Simulation summary

Within PBE, SrHgTe2 (R-3m, rhombohedral) is found to have a C11 of 41.29 GPa, a C12 of 44.06 GPa, a C13 of 28.28 GPa, a C33 of 56.08 GPa and a C44 of -6.03 GPa.

spinel CoCr2O4 (Fd-3m, cubic) was studied in r2SCAN+U, where its ΔH_f equals -2.1 eV atom⁻¹. In experiments on it, the formation enthalpy is -342.1 kcal/mol (298 K).

Within r2SCAN+U+rVV10, Cs2CoMnCl6 (P-3m1) is found to have a mass per unit volume of 3.63 g/cc and an E_compound − E_competing phases of -4 meV per atom.

Within r²SCAN, InAl3P2As2 (P-4m2) is found to have a V/N of 23 A^3/atom.

Within RPBE, Nb (at 5 GPa) is found to have a density of states N(E) averaged over approximately E_F ± 0.2 eV of 1.426 states/eV per atom and an average v_F of 5.917 10⁵ m/s.

Na2ZnGeSe4 (I-4, tetragonal) was studied in r2SCAN+rVV10, where its mass per unit volume equals 4.04 g/cc, its E_compound − E_competing phases equals 20 meV per atom and its cohesive energy E_c equals 3.21 eV atom⁻¹.

Ba2C6As (P-3m1, trigonal) was studied in r2SCAN+rVV10, where its ΔH_f equals -0.4 eV atom⁻¹.

Within r²SCAN, Sr2YNbO6 (I4mm) is found to have a mass per unit volume of 5.14 g/cc, an E_compound − E_competing phases of 64 meV per atom and a cohesive energy E_c of 6.44 eV atom⁻¹.

InAlSe3 (R3m) was studied in DD-RSH-CAM with spin-orbit coupling, where its calculated band gap equals 2.1 eV.

Ca2PbN2 (I4/mmm, tetragonal) was studied in PBEsol, where its V/N equals 17 A^3/atom.

PdCuZn (Cmmm, orthorhombic) was studied in r²SCAN, where its calculated band gap equals 0.0 eV.

LuYRh2 (P4/mmm, tetragonal) was studied in r²SCAN, where its mass per unit volume equals 10.15 g/cc, its E_compound − E_competing phases equals 5 meV per atom, its cohesive energy E_c equals 5.77 eV atom⁻¹ and its electronic density of states at the Fermi level N(E_F) equals 0.36 per eV per atom.

ScZr2Ge2 (P4/mbm) was studied in r²SCAN, where its V/N equals 20 A^3/atom.

Within r2SCAN with spin-orbit coupling, SrThN2 (R-3m, rhombohedral) is found to have a signed inversion gap at the r2SCAN level (positive if normal, negative if inverted) of 0.92 eV.

Ga-doped GeSi (10% Si, [Ga] = 10^20.07 cm⁻³) grown at 800 °C was studied in r2SCAN (remark: in holes, at the solubility limit), where its base-10 logarithm of the doping limit per cm³ equals 20.86.

Within r2SCAN with independent particles and HSE06's gap, at long wavelengths, Hg3(BO3)2 (R-3c) is found to have a Δn(ω→0) in the IPA of 0.256 and a long-wavelength refractive index (IPA) of 1.95.

Within r2SCAN+U, ZnMnF4 (P-4m2) is found to have a maximum local moment m_max of 4.19 μB, a magnetisation μ_0M of 0.00 T and an energy by which FM order is favored over the best competing order of -11.4 meV per magnetic atom.

Si: the Si(001) surface with 1 B, 1 Ge and 1 Si added, structure 4cddc2 was studied in r²SCAN, where its E − E_start equals -2.15 eV.

BeSiO3 (Aem2) was studied in DD-r2SCANH, where its calculated band gap equals 10.0 eV.

Within PBE, ZrB2 (P6/mmm, hexagonal) (on the lattice of TaB2) is found to have a ρλ along the c-axis of 25.27 10⁻¹⁶ Ω m².

BaSrTi2O6 (Amm2, orthorhombic) (+2.4% biaxial strain in the (001) plane) was studied in PBEsol, where its strain energy equals 15.00 meV per atom and its mean in-plane stress (negative in compression) equals 7.815 GPa.

MgCl2 (P42/mnm, tetragonal) (+2% biaxial strain in the (001) plane) was studied in GW (G0W0 from LDA), where its calculated lowest direct band-gap energy E_dir equals 7.052 eV. Experiment gives unstrained MgCl2 (R-3m) a band gap of 7.5 eV (estimated from Cl K X-ray emission and absorption spectra).

LiZr2N3 (C2/m) was studied in r²SCAN, where its electronic contribution to the dielectric constant equals 9.22, its frequency of the lowest-lying optical mode equals 74 cm^-1, its maximum phonon frequency ω_max at Γ (with NAC) equals 665 cm^-1, its refractive index for light polarised along the slowest principal axis equals 3.09 and its largest principal Born effective charge of Zr equals 9.35 e.

Li2MnSe2 (R-3m) was studied in r2SCAN+rVV10, where its mass per unit volume equals 3.61 g/cc and its cohesive energy E_c equals 3.57 eV atom⁻¹.

B2 ScAl (Pm-3m) was studied in r²SCAN, where its calculated band gap equals 0.0 eV.

Mg3MnSe4 (P-43m, cubic) was studied in r2SCAN+rVV10, at 0 K, by one route, where its spontaneous polarisation equals 0.0 μC/cm2.

AgAlS2 (R-3m) was studied in r2SCAN+rVV10, where its calculated band gap equals 2.1 eV. When AgAlS2 (I-42d) is measured, the band gap is 3.19 eV (the energy of the direct band-edge exciton, at 300 K, by thermoreflectance spectroscopy, on a single crystal).

Hf6Sn2B (P-62m, hexagonal) (element: Sn) was studied in PBEsol, harmonic, where its lowest Γ-point optical phonon frequency (PBEsol, negative if imaginary) equals 76 cm^-1, its highest Γ-point phonon frequency without LO-TO splitting (PBEsol) equals 534 cm^-1, its lowest cell-doubling zone-boundary phonon frequency from PBEsol (imaginary frequencies given as negative) equals 56 cm^-1, its PBEsol frequency of the most unstable phonon mode (negative, or 0 if no mode is unstable) equals 0 cm^-1, its maximum lattice vibrational frequency at the PBEsol level equals 554 cm^-1 and its centroid of the PBEsol phonon density of states equals 161 cm^-1.

Within rSCAN, α-Mg3Sb2 (+2% uniaxial strain along [11-20]) is found to have a calculated band gap of 0.3 eV. In experiments on unstrained Mg3Sb2 (hexagonal, P-3m1), the band gap is 0.82 eV.

A 2D form of WS2 was studied in PBE, where its valence band maximum below the vacuum level equals 5.6 eV.

Within r²SCAN, ThCuSi(10-12) surface (P63/mmc, hexagonal) is found to have a surface energy σ of 1.4 J/m2.

Within r²SCAN, BaSi8 (R-3m, rhombohedral) is found to have a frequency shift per unit pressure of the highest Gamma-point phonon of 6.10 cm⁻¹ per GPa, a −∂ln ω/∂ln V of the highest-frequency phonon at Γ of 0.96, a pressure coefficient of the highest-frequency Raman mode of 6.10 cm⁻¹ per GPa, a lowest mode Grüneisen parameter among Γ-point phonons above 50 cm⁻¹ of -0.92, a bulk modulus K under hydrostatic loading of 77 GPa and a frequency of the highest optical mode at q = 0 neglecting LO–TO splitting of 493 cm^-1.